Computed values

compound & space group & case & lab value & method & remark & highest zone-center phonon [cm⁻¹] \\
\hline
La(IO3)3 & Cc & - & La(IO3)3 (alpha, monoclinic, Cc): highest zone-centre phonon = 828 cm⁻¹ (powder, nanostructure, FTIR transmission) & r²SCAN & without LO-TO splitting & 832 \\
SrGa$_4$O$_7$ & C2/c, No. 15 & - & - & GGA-PBEsol & without LO-TO splitting & 800 \\
La$_5$Sn$_2$O$_{12}$ & C2/m, No. 12 & - & - & r²SCAN & without LO-TO splitting & 610 \\
Fe$_3$GaN & Cmcm, No. 63 & - & - & r²SCAN & doubtful; without LO-TO splitting & 568 \\
CoPt$_3$ & C2/m, No. 12 & +2.4% isotropic strain within the (001) plane & - & HSE & without LO-TO splitting & 206 \\
InNF & C2/m, No. 12 & - & - & r²SCAN+rVV10 & has imaginary modes; without LO-TO splitting & 2388 \\
CsBa$_2$Br$_5$ & P2$_1$/c, No. 14 & - & - & r²SCAN+rVV10 & without LO-TO splitting & 141 \\
ZrAg$_2$ & I4/mmm, No. 139 & in the YAg$_2$ lattice & - & optB88-vdW & without LO-TO splitting & 144 \\
Sn2As2Te5 & P-3m1 & -2% biaxial strain in the (0001) plane & - & DFT-LDA & doubtful: differences from other cells or methods may come from unequal k-meshes, smearings or other settings; without LO-TO splitting & 188 \\
Sr$_2$PtAu & P4/mmm, No. 123 & - & - & HISS & without LO-TO splitting & 156 \\
WFe$_4$ & I4/mmm, No. 139 & - & - & r²SCAN & without LO-TO splitting & 314 \\
Ti$_2$VAu & Ama2, No. 40 & - & - & PET-OMAD-S (machine-learned potential) & without LO-TO splitting & 309 \\
LiPd$_2$H & Fd$\bar{3}$m, No. 227 & - & - & GGA-PBEsol & without LO-TO splitting & 1463 \\
ordered HgS$_{0.75}$Se$_{0.25}$ & Pmm2, No. 25 & - & - & GGA-PBEsol & without LO-TO splitting & 269 \\
MgTiN$_2$ & R$\bar{3}$m, No. 166 & - & - & r²SCAN & has imaginary modes; without LO-TO splitting & 697 \\
MgIn$_3$O & Pm$\bar{3}$m, No. 221 & - & - & r²SCAN & without LO-TO splitting & 136 \\